{"compound": "rhombohedral LaAlO3", "method": "WC", "calculated bandgap energy [eV]": 3.79, "expt.": "band gap 5.6 eV (single crystal, optical measurement)"}
{"compound": "orthorhombic CdBeTe2", "space_group": "Pna21", "system": "600 K", "method": "r²SCAN+rVV10", "κL [W m-1 K-1]": 2.6, "κL (isotopically pure) [W m-1 K-1]": 2.6, "lattice thermal conductivity κL for 100 nm grains [W m-1 K-1]": 1.4, "lattice contribution to the thermal diffusivity [mm²/s]": 1.8, "CV per unit volume [MJ/(m³ K)]": 1.45, "mode-heat-capacity-weighted average anharmonic linewidth as a percentage of frequency": 2.2}
{"compound": "orthorhombic Sr2NpO4", "space_group": "Pbam", "method": "r²SCAN+U", "cell volume per atom [Å³/atom]": 16.4}
{"compound": "monoclinic CsKAuP", "space_group": "P21/m", "method": "r²SCAN+rVV10", "energy above the convex hull [meV per atom]": 14, "E_coh [eV per atom]": 2.84, "mass density [g/cm3]": 5.41, "formation energy with SOC [eV per atom]": -0.568}
{"compound": "trigonal ZrTi2S3Se3", "space_group": "P3m1", "method": "DFT (LDA)", "average DOS within approximately ±0.2 eV of the Fermi level [states/eV per atom]": 0.213}
{"compound": "triclinic Mg5Rh4Ga2", "space_group": "P-1", "method": "DFT-r2SCAN", "imaginary part of the dielectric constant due to interband transitions at 0.5 eV": 32, "imaginary part of the dielectric constant due to interband transitions at 0.75 eV": 24, "imaginary part of the dielectric constant due to interband transitions at 1 eV": 23, "imaginary part of the dielectric constant due to interband transitions at 1.25 eV": 22, "imaginary part of the dielectric constant due to interband transitions at 1.5 eV": 21, "imaginary part of the dielectric constant due to interband transitions at 2 eV": 17}
{"compound": "rhombohedral NiGeO3", "space_group": "R-3", "system": "temperature: 300, grain: 20", "method": "r²SCAN+U", "relative weight of four-phonon processes in the scattering of heat-conducting phonons at room temperature (r2SCAN+U Boltzmann transport) [%]": 3.0, "Λ50 (r2SCAN+U phonon BTE, 300 K) [nm]": 72.9}
{"compound": "tetragonal Fe4Pd5Au", "space_group": "P4/mmm", "method": "DFT-r2SCAN", "optical reflectivity R at 450 nm [%]": 56, "optical reflectivity R at 550 nm [%]": 59, "optical reflectivity R at 633 nm [%]": 63, "optical reflectivity R at 650 nm [%]": 63}
{"compound": "trigonal CaLaAu2Pb2", "space_group": "P-3m1", "method": "vdW-DF3-opt1", "average DOS within approximately ±0.2 eV of the Fermi level [states/eV per atom]": 0.394}
{"compound": "W2MnB2", "space_group": "P4/mbm", "method": "DFT-r2SCAN", "density of states at the Fermi energy including spin-orbit interaction [per eV per atom]": 0.34, "E_coh with spin-orbit coupling [eV per atom]": 6.58}
{"compound": "orthorhombic Cs2AgZn(SCN)5", "space_group": "Pmn21", "method": "DFT-r2SCAN", "average Bader charge of Cs [e]": 0.89, "average Bader charge of Ag [e]": 0.47, "average Bader charge of Zn [e]": 1.38, "average Bader charge of C [e]": 0.53, "average Bader charge of N [e]": -1.46, "average Bader charge of S [e]": 0.20}
{"compound": "C24H14O4", "space_group": "P-1", "method": "r²SCAN+rVV10", "hole effective mass along a direction 4° from [110] [m_0]": 5.3, "hole effective mass along a direction 17° from [1−10] [m_0]": 15, "hole effective mass at 15 degrees from the direction perpendicular to the ab plane [m_0]": 32}
{"compound": "CaPuO2I", "space_group": "P21/m", "method": "r²SCAN shifted to the HSE06 gap", "static index of refraction (electronic only)": 1.96, "high-frequency dielectric constant ε∞": 3.84, "refractive index n (λ = 589 nm)": 2.02, "double refraction at long wavelengths": 0.065, "double refraction for 589 nm light": 0.104, "V-number": 17}
{"compound": "AuAgSn2", "space_group": "P21/m", "system": "(010) surface, 6.5 Å film", "method": "sX-LDA", "calculated bandgap energy [eV]": 0.00}
{"compound": "orthorhombic Ca3GaAlSi2", "space_group": "Imm2", "method": "DFT-r2SCAN", "DOS at EF [per eV per atom]": 0.24}
{"compound": "Na4OI2(001) [I4/mmm]/YCuS2(100) [Pnma] junction", "method": "r²SCAN+rVV10 with HSE06 band edges", "hole barrier from Na4OI2 into YCuS2 [eV]": 0.294, "electron barrier from YCuS2 into Na4OI2 [eV]": 1.37}
{"compound": "trigonal LiIrSe2", "space_group": "P-3m1", "system": "in the unit cell of LiIrS2", "method": "TPSSh", "calculated minimum direct energy gap [eV]": 1.599}
{"compound": "tetragonal Cs2KCd2Cl7", "space_group": "I4/mmm", "method": "r²SCAN+rVV10", "Cl 3p electron count per atom (filled states)": 5.7, "centre of gravity of the occupied Cl 3p states with respect to the top of the valence band [eV]": -1.23}
{"compound": "trigonal SrScZn2Ga2", "space_group": "P-3m1", "method": "DFT-r2SCAN", "Drude plasma frequency [eV]": 3.87, "vF,rms [×10⁵ m/s]": 5.64, "product of resistivity and mean free path [×10⁻¹⁶ Ω m²]": 19.7, "minimum plasma frequency [eV]": 3.12, "largest principal plasma frequency [eV]": 4.19, "ρλ along the most favorable axis [×10⁻¹⁶ Ω m²]": 17.0}
{"compound": "rhombohedral Sb2Se3", "system": "start: r²SCAN", "method": "G0W0 from r²SCAN", "minimum direct G0W0 band gap (r2SCAN starting point) [eV]": 0.40, "smallest vertical gap minus band gap by single-shot GW on r2SCAN orbitals [eV]": 0.00, "expt.": "Sb2Se3 (Pnma): smallest direct gap 1.22 eV"}
{"compound": "tetragonal RbInS2", "space_group": "I4/mcm", "method": "r²SCAN+rVV10", "energy above the convex hull [meV per atom]": 24, "E_coh [eV per atom]": 3.56, "mass density [g/cm3]": 4.10}
{"compound": "rhombohedral BaZnF6", "space_group": "R-3m", "method": "DFT-HSE06", "calculated direct band gap [eV]": 1.93}
{"compound": "triclinic TaP4S5Cl5", "space_group": "P-1", "method": "r²SCAN+rVV10", "Ta 5d electron count per atom (filled states)": 3.3, "P 3p electron count per atom (filled states)": 3.0, "S 3p electron count per atom (filled states)": 4.3, "centre of gravity of the occupied S 3p states with respect to the top of the valence band [eV]": -2.74, "Cl 3p electron count per atom (filled states)": 5.3, "centre of gravity of the occupied Cl 3p states with respect to the top of the valence band [eV]": -2.64}
{"compound": "SrZrP2", "space_group": "R-3m", "method": "DFT-r2SCAN", "EFG Vzz (Sr) [×10²¹ V/m²]": -2.15, "quadrupole asymmetry parameter for strontium": 0.00, "unsigned quadrupole coupling constant (QCC) of Sr [MHz]": 15.9, "highest nuclear quadrupole resonance frequency of strontium [MHz]": 2.64, "EFG Vzz (Zr) [×10²¹ V/m²]": -1.60, "quadrupole asymmetry parameter for zirconium": 0.00}
{"compound": "tetragonal Sc2As", "space_group": "P4/nmm", "method": "DFT-r2SCAN", "enthalpy of formation [eV per atom]": -1.10}
{"compound": "2H-SnS2", "space_group": "P-3m1", "system": "Sb on Sn's site", "method": "r²SCAN+rVV10 with HSE06 band edges", "300 K emission peak width (FWHM) for capture of a VBM hole by the 0 charge state [eV]": 0.36}
{"compound": "monoclinic Sr2Co(BO3)2", "space_group": "C2/m", "method": "PBEsol+U", "high-frequency dielectric constant ε∞": 3.62, "ionic part of the relative permittivity": 7.66, "index of refraction (n)": 1.90, "optical anisotropy Δn": 0.115, "electronic zero-frequency reflectivity R(0)": 0.097, "electronic polarisability [Å³ per formula unit]": 13.7}
{"compound": "hexagonal Laves phase HfAl2", "method": "r²SCAN + spin-orbit coupling", "remark": "The undoped crystal's own electrons and holes change the coefficient by 10 μV/K or more up to 10²¹ per cm³ at 300 K, up to 10²¹ at 600 K and up to 10²¹ at 900 K, and the second set's often at heavier doping and lower temperature too. Those values, of which some even have their sign reversed, hang on the overlap, and on giving electrons and holes the same relaxation time. HSE06 gives these bands no gap", "carrier concentration n = p in the undoped material at room temperature [cm^-3]": 5e+20, "carrier concentration n = p in the undoped material at 600 K [cm^-3]": 7.2e+20, "carrier concentration n = p in the undoped material at 900 K [cm^-3]": 9.8e+20}
{"compound": "monoclinic AgCuHgZnI6", "space_group": "C2", "method": "r²SCAN+rVV10", "dn_avg/dP [10⁻³ per GPa]": 51.23, "largest stress-optical coefficient [per TPa]": 70.2, "highest AO figure of merit for longitudinal acoustic waves [10⁻¹⁵ s³/kg]": 193.25, "Brillouin figure (n⁷p²/ρv)_max [10⁻⁹ m² s/kg]": 2285.6}
{"compound": "orthorhombic Mg2NiO3", "space_group": "Immm", "system": "600 K", "method": "r²SCAN+U", "100 × F_cubic/F_harmonic at classical thermal displacements": 21, "four-phonon percentage of the total scattering rate of heat-carrying phonons": 13, "percent of lattice heat conduction due to interband phonon tunneling": 4}
{"compound": "P-3m1 Nd2O2Se(0001) on Imma Ca3GeO(110)", "method": "r²SCAN+rVV10 with HSE06 band edges", "remark": "4f levels left out", "hole barrier from Nd2O2Se into Ca3GeO [eV]": -2.57, "electron barrier from Ca3GeO into Nd2O2Se [eV]": -0.20}
{"compound": "tetragonal CaPt2Ge2", "space_group": "P4/nmm", "method": "DFT-r2SCAN", "cell volume per atom [Å³/atom]": 18.8}